Simulation summary

Compound & Symmetry & Case & Functional & Remark & Result & experimental value \\
\hline
Rb2Al2Si3O10 & Fdd2 & at 300 K & r2SCAN & - & κ$_{lat}$ (a axis) 0.78 W/(m·K); κ$_{lat}$ (b axis) 0.94 W/(m·K); lattice thermal conductivity along the c axis 1.8 W/(m·K) & - \\
cubic NaCaBi & F$\bar{4}$3m & - & PBEsol & - & volume per atom 34.2 Å³ per atom & - \\
monoclinic Y$_{6}$CS$_{5}$ & C2/m & - & r2SCAN & - & DOS at the Fermi level 0.34 per eV per atom & - \\
CuZnAuO4 & Imma & - & r²SCAN+U & - & E$_{hull}$ 118 meV per atom; ρ 7.18 g/cm^3; ΔE$_{f}$ with SOC -0.720 eV/atom & - \\
LaMo2Ge2C & P4/mmm & - & r2SCAN & metallic, and in good metals electrons carry most of the heat & B/G 1.66; v$_{l}$ 6.10 km s⁻¹; v$_{t}$ 3.53 km s⁻¹; Debye velocity 3.91 km s⁻¹; Debye temperature T$_{D}$ 453 K; minimum phonon thermal conductivity 1.1 W/(m·K) & - \\
BaMn(PO4)2 & P-3 & at 600 K & r²SCAN+U & - & median free path of the heat carriers 4.2 nm; median phonon group velocity (heat-carrying modes) 2.9 km s⁻¹; median relaxation time of heat-carrying phonons 1.6 ps & - \\
orthorhombic NiCuSn & Imma & at 4.5 GPa & optB88-vdW & - & electronic density of states near the Fermi level (within about 0.2 eV) 0.570 states/eV per atom & - \\
monoclinic FrCuCl$_{4}$ & C2/c & - & r²SCAN+rVV10 & - & effective mass of holes normal to the (100) plane 8.5 m₀; b-axis hole effective mass 13 m₀; c-axis hole effective mass 19 m₀ & - \\
trigonal CaZnSnF$_{6}$ & P312 & - & r2SCAN & - & principal EFG component V$_{zz}$ at the Ca site 2.58 ×10²¹ V/m²; Ca-site field-gradient asymmetry parameter 0.00; Ca quadrupolar coupling magnitude 2.55 MHz; highest NQR transition frequency for Ca 0.546 MHz; principal EFG component V$_{zz}$ at the Zn site 0.72 ×10²¹ V/m²; Zn-site field-gradient asymmetry parameter 0.00 & - \\
monoclinic KCaCuCl$_{4}$ & P2$_{1}$/m & - & r²SCAN+rVV10 & - & average QTAIM atomic volume of K 21.3 Å3; average QTAIM atomic volume of Ca 13.5 Å3; average QTAIM atomic volume of Cu 13.6 Å3; average QTAIM atomic volume of Cl 30.5 Å3 & - \\
olivine-type magnesium thioaluminate & - & - & HSE06 & - & theoretical energy gap 4.06 eV & optical gap 4.33 eV (at 13 K, by optical absorption, on a single crystal) \\
ScTaRu2 & P4/mmm & - & r2SCAN & - & bulk modulus B$_{0}$ 203 GPa & - \\
rhombohedral Cs$_{4}$ZnAs$_{2}$ & R$\bar{3}$m & - & vdW-DF3-opt1 & doubtful: it includes the strain energy of another functional's geometry & E$_{form}$ -0.50 eV/atom & - \\
cubic mercuric telluride & F$\bar{4}$3m & +1.2% biaxial strain in the (001) plane & r2SCAN & - & lowest q = 0 optical phonon frequency ν$_{opt}$ (minus sign if imaginary) 97.58 cm⁻¹; average lattice thermal conductivity at 300 K 1.514 W/(m·K); lattice thermal conductivity perpendicular to the c axis at 300 K 1.508 W/(m·K); c-axis lattice thermal conductivity at 300 K 1.526 W/(m·K); κ$_{l}$,avg (300 K, no isotope scattering) 1.518 W/(m·K) & unstrained HgTe (F-43m): thermal conductivity 2.14 W/(m K) (300 K, less the electrons' part, lattice conductivity quoted from Whitsett and Nelson), thermal conductivity 0.02 W/(cm K), or 2 W/(m K); unstrained HgTe (sphalerite, F-43m): thermal conductivity 2 W/(m K) (300 K) \\
tetragonal Ba$_{2}$H$_{2}$BrCl & P4mm & - & r2SCAN & - & E$_{hull}$ 6 meV per atom; atomisation energy per atom 3.65 eV/atom; ρ 4.43 g/cm^3 & - \\
cubic Sc$_{2}$GeO$_{4}$ & Fd$\bar{3}$m & - & PBEsol & doubtful: the cell is unstable against strain in DFT & polycrystalline longitudinal sound velocity 6.232 km s⁻¹; v$_{t}$ (polycrystal) 1.911 km s⁻¹; Debye temperature from elastic constants 276.0 K & - \\